Computed values

formula, symmetry, system, theory, remark, result, measured
Rb2NaP, P63/mmc, -, SevenNet-l3i5 (machine-learned potential), -, ΔHf -0.24 eV atom⁻¹, -
cubic ErTl, "Pm-3m, No. 221", -, r²SCAN, -, cell volume per atom 26.1 Å^3/atom, volume 25.41 Å³/atom (diffraction)
cubic AgMn7O12, "Im-3, No. 204", -, r²SCAN+U, -, plasma frequency ωp 2.60 eV; rms Fermi velocity ⟨v_F²⟩^(1/2) 3.63 ×10⁵ m/s; resistivity–mean free path product (ρλ) 27.6 ×10⁻¹⁶ Ω m²; current spin polarisation P 100 %, -
tetragonal MgO7Pb2Si2, "P-421m, No. 113", -, SevenNet-0 (machine-learned potential), -, lowest optical-branch frequency at the BZ center (negative for an imaginary mode) 31.80 cm⁻¹, -
orthorhombic magnesium selenide (MgSe), "Pmmn, No. 59", -, r²SCAN+rVV10 shifted to the HSE06 gap, -, real part of the refractive index for E ∥ a at 589 nm 2.12; index of refraction for b-polarized light (589 nm) 2.15; RI at 589 nm (along c) 2.10, MgSe (phase not stated): refractive index 2.42 (at 589 nm)
monoclinic AgLa4S7, "C2/m, No. 12", +2.4% biaxial strain in the (010) plane, r²SCAN, -, lattice parameter along the a axis 15.74 Å; b-axis lattice constant 4.800 Å; length of lattice vector c 10.96 Å; ρ 4.729 g/cc; mean NN distance 2.694 Å; shortest La nearest-neighbour distance 2.769 Å, -
orthorhombic BaCd2O3, "Immm, No. 71", -, HSE, -, calculated Eg^dir 2.26 eV; calculated band gap with SOC 1.56 eV, -
triclinic C12H32N2O20P4Sn6, "P-1, No. 2", -, r²SCAN+rVV10, -, cell volume per atom 10.2 Å^3/atom, "volume 10.49 Å³/atom (110 K, diffraction)"
hexagonal ruthenium disulphide (RuS2), "P63/mmc, No. 194", -, HSE, -, calculated electronic band gap 0.00 eV, RuS2 (Pa-3): band gap 1.4 eV
Ba2OTe(001) (P4/nmm) with an iron(110) (Im-3m) overlayer, -, -, r²SCAN+rVV10 with HSE06 band edges, this method failed a lab check: a barrier's change between two metals on one substrate, Schottky barrier Φn -0.0203 eV; Schottky barrier Φp 2.44 eV, -
Hf2B, R-3m, -, HSE12s, -, density of electronic states g(E) within roughly 0.2 eV on either side of the Fermi level 0.449 states/eV per atom, -
orthorhombic AlB4Hf, "Immm, No. 71", -, r²SCAN, -, plasma frequency ωp 5.80 eV; rms Fermi velocity ⟨v_F²⟩^(1/2) 8.38 ×10⁵ m/s; resistivity–mean free path product (ρλ) 13.1 ×10⁻¹⁶ Ω m²; minimum unscreened plasma frequency 4.36 eV; plasma frequency along the direction where it is highest 7.01 eV; product of bulk resistivity and mean free path (ρ0λ) along the optimal axis 10.0 ×10⁻¹⁶ Ω m², -